Calculated properties

Formula	Symmetry	System	Functional	Result	expt.
Pb(AsF6)F3 (010) surface	C2/c, #15	-	r2SCAN+rVV10	surface semilocal ionisation energy 10.89 eV; surface semilocal electron affinity 9.65 eV	-
Hg2ZnTe3	I-4m2, #119	-	LAK	calculated band gap 0.00 eV	-
Mn4Co4N	I4/mmm	double counting: fixed, kelvin: 600	PBEsol+DMFT at 600 K with a fixed double counting	magnetic ions' share of the states at the poorer edge of the gap by DMFT, taken as 0 if there is no gap or a wide band sets it 0.0 %	-
Li8SeO3	Pm-3m	-	DFT-PBEsol	mean electronic relative permittivity 3.518; long-wavelength refractive index (mean over directions) 1.876; birefringence (extraordinary less ordinary index) 0.000	-
Sc2TiNi2Si3	Cmcm, #63	-	DFT-PBE	volume 15.1 Å³ per atom	-
WMoS2Te2	Pm, #6	two-dimensional (2D) nanosheet, 1 layer	PBE+D3(BJ)	cleavage energy 0.53 J/m²	-
CsAgO	I4/mmm	-	DFT (r2SCAN)	density 5.23 g/cm³; energy above competing phases -71 meV/atom; cohesive energy 3.00 eV/atom	CsAgO (KAgO type, I-4): density 5.1 g/cm³ (directly measured density)
CsCl-type MoAl	-	-	DFT-PBE	energy of formation 0.10 eV per atom	-
KGe5As5P2	Pmc21	-	r2SCAN+rVV10	volume 27.8 Å³ per atom	-
BeTe	F-43m, #216	-	PW91	volume 22.8 Å³ per atom	-
Mg3SnBr6Cl2	P-3m1, #164	-	r2SCAN+rVV10 with independent particles and G0W0's gap	electronic permittivity by independent particles 3.53; Abbe number 31.0; spread of the onset of absorption between polarisations 0.00 eV; absorption coefficient at 230 nm 27.11 per μm	-
Rb3AuPb2Sn2	Pmmn	-	r2SCAN+rVV10	density 5.86 g/cm³; cohesive energy 2.79 eV/atom	-
LiPd2Si	Fm-3m, #225	-	isotropic Eliashberg theory in PBEsol	superconducting temperature by isotropic Eliashberg theory 0.8 K	-
ZnSiN2	R-3m, #166	-2% biaxial strain in the (11-20) plane	DFT-PBEsol	lattice constant c 14.58 Å; density 6.096 g/cm³; mean distance to the nearest neighbour 1.944 Å; shortest distance from N to its first shell of neighbours 1.875 Å; longest distance from N to its first shell of neighbours 1.916 Å; strain normal to the (11-20) plane 0.978 %	-
Ga2SbAs	P4mm	sheet, 2 layers	PBE+D3(BJ)	cleavage energy 0.72 J/m²	-
LaMnSbO	P4/nmm, #129	-	DFT (r2SCAN)	density 6.35 g/cm³; energy above competing phases -114 meV/atom; cohesive energy 5.16 eV/atom	-
Sr2GaNbO6	R-3m, #166	-	r2SCAN+rVV10	density-of-states mass of the electrons 0.86 mₑ; electron mass in the lightest direction 0.76 mₑ; electron mass in the heaviest direction 1.55 mₑ; electrons' distance to the next band at their edge 0.19 eV; density-of-states mass of the holes 3.07 mₑ; hole mass in the lightest direction 1.49 mₑ	-
CsRbCoH5	P2_1/m, #11	-	DFT-PBEsol	energy of formation -0.19 eV per atom	-
Mg6IrAl2	P-62m, #189	-	r2SCAN, for the best-conducting or the mean polarisation	energy of the lowest plasmon for the best-conducting or the mean polarisation 12.32 eV	-
LiNi2FeO4	Imma, #74	-	r2SCAN+U	volume 9.0 Å³ per atom	-
RuSb2Te	P2_1/c, #14	element: Sb	r2SCAN, harmonic	lowest optical phonon at Γ (negative if imaginary) by r2SCAN 58 cm⁻¹; highest phonon at Γ without the LO shift by r2SCAN 248 cm⁻¹; lowest phonon among the waves that double the cell (negative if imaginary) by r2SCAN 44 cm⁻¹; most imaginary phonon (negative, or 0 if there is none) by r2SCAN 0 cm⁻¹; top of the phonon spectrum by r2SCAN 258 cm⁻¹; mean phonon frequency by r2SCAN 154 cm⁻¹	-
Pd3Ag2HgTe2	Pmma, #51	-	r2SCAN+rVV10	shear modulus 24 GPa; Young's modulus 68 GPa	-
cubic perovskite MgCoH3	-	-	DFT (r2SCAN)	density 3.98 g/cm³; energy above competing phases 44 meV/atom; cohesive energy 2.90 eV/atom	-
CaF2	Pnma, #62	neutral point defect O_i, 24-atom cell, Ca-rich	DFT-PBEsol	defect formation energy 3.01 eV	-
LiCuO2	C2/m, #12	-	DFT-PBE	calculated band gap 0.35 eV	-
CaMgGe	Pnma, #62	-	hybrid DFT (HSE06)	calculated band gap 0.30 eV	-
Ta2N3	P-4m2, #115	-	DFT-PBE	density 12.95 g/cm³; energy above competing phases 33 meV/atom; cohesive energy 7.45 eV/atom; states at Fermi level 0.21 per eV per atom	-
TaRe2Si2	I4/mmm, #139	-	DFT (r2SCAN)	volume 14.2 Å³ per atom	-
AlB2-type TiB2	P6/mmm, #191	-	DFT-PBEsol	lowest optical phonon at the zone centre (negative if imaginary) 525.7 cm⁻¹; resistivity from phonons at 300 K (in the basal plane) 6.002 μΩ cm; resistivity from phonons at 300 K (along c) 7.564 μΩ cm; electron-phonon coupling constant λ 0.115; electrons' mean free path at 300 K 41.11 nm	resistivity 6.6 μΩ cm (single crystal, 298 K, four-point ac impedance), resistivity 6.5 μΩ cm (single crystal, along c, 293 K)
RuPo2	Pnnm	-	DFT (r2SCAN)	density 11.07 g/cm³; energy above competing phases -38 meV/atom; cohesive energy 3.60 eV/atom	-
LiPdH2	I4_1/amd, #141	-	DFT (r2SCAN)	calculated band gap 0.00 eV	-
LiNiCr4S8	F-43m, #216	-	DFT (r2SCAN)	density 3.63 g/cm³; energy above competing phases 17 meV/atom; cohesive energy 4.13 eV/atom	-